Simulation summary

| Crystal | Space group | Case | Method | Remark | Result | expt. |
|---|---|---|---|---|---|---|
| CaO2H2 (0001) on Sb2Te3 (0001) | - | - | r2SCAN+rVV10 | - | work of separation 0.208 J/m²; shortest distance across 2.57 Å; interface dipole -0.183 eV | - |
| La2Cu4AlGe3 | P-4m2 | - | r2SCAN meta-GGA | - | shear modulus 57.8 GPa; Young's modulus 145 GPa; Poisson ratio 0.26; density 7.14 g/cm³; hydrostatic bulk modulus 100 GPa; universal anisotropy index 0.43 | - |
| Rh2In3 | P-3m1 | at 8 GPa | vdW-DF-cx | - | density of states within about 0.2 eV of the Fermi level 0.606 states/eV per atom | - |
| EuCuGa3 | I4mm | - | r2SCAN meta-GGA | - | unscreened plasma energy of free electrons 4.48 eV; lowest plasmon 13.39 eV; plasmonic quality −ε1/ε2 at 633 nm 0.23; sunlight absorbed by an opaque piece 36 %; daylight through a 10 nm film 24 %; width of hyperbolic range 0.00 eV | - |
| Ba3YTi2O9 | P-3m1 | - | r2SCAN meta-GGA | - | magnetisation 0.055 T; spin polarisation at Fermi level -99 % | - |
| (NH4)2C2O4·H2O | P21212 | - | r2SCAN+rVV10 | - | volume 7.8 Å³/atom | volume = 8.26 Å³/atom (diffraction) |
| YMgAu4 | C2/m | - | r2SCAN meta-GGA | - | elastic constant (C46) -11.5 GPa | - |
| a-S40Sb41Te19 | - | - | r2SCAN with HSE06's shift | a learned potential made the glass | refractive index at 1550 nm 3.532 | - |
| YNiGa4 | Cmcm | - | r2SCAN meta-GGA | - | mean Bader charge (Y) 1.62 e; mean Bader charge (Ni) -0.76 e; mean Bader charge (Ga) -0.21 e | - |
| MoIr | P4/mmm | - | r2SCAN meta-GGA | - | reflectance (450 nm) 63 %; reflectance (550 nm) 62 %; reflectance (633 nm) 62 %; reflectance (650 nm) 62 % | - |
| RbNa2CeBr6 | R3 | - | r2SCAN+U | - | distance to the next valence band of its spin 1.34 eV; distance to the valence top of the other spin 1.34 eV | - |
| C30H26F8S2 | P-1 | - | r2SCAN+rVV10 | - | electron effective mass 4.30 m_e | - |
| CdHg2Zn3Te6 | P3m1 | - | r2SCAN meta-GGA | - | lowest optical phonon at the zone centre (negative if imaginary) 16.61 cm⁻¹; mean lattice thermal conductivity at 300 K 1.355 W/(m K); lattice thermal conductivity across the c axis at 300 K 1.685 W/(m K); mean lattice thermal conductivity at 300 K with a single isotope of each element 1.378 W/(m K) | - |
| Ta2VO6 | P-31m | - | r2SCAN+U | - | bulk over shear modulus 1.83; longitudinal sound speed 5.54 km/s; transverse sound speed 3.12 km/s; mean sound speed 3.47 km/s; Debye temperature 454 K; minimum lattice thermal conductivity 1.3 W/(m K) | - |
| TiTaMo | P3m1 | - | r2SCAN meta-GGA | - | unscreened plasma energy of free electrons 4.89 eV; least unscreened plasma energy over polarisations 4.39 eV; lowest plasmon 10.16 eV; plasmonic quality −ε1/ε2 at 633 nm 0.14; sunlight absorbed by an opaque piece 37 %; daylight through a 10 nm film 22 % | - |
| SmBi3S6 | P21/m | - | r2SCAN+rVV10 | - | hole mass (at 2° from c) 0.64 m_e; hole mass (along b) 1.2 m_e; hole mass (at 2° from the normal to the bc plane) 4.3 m_e | - |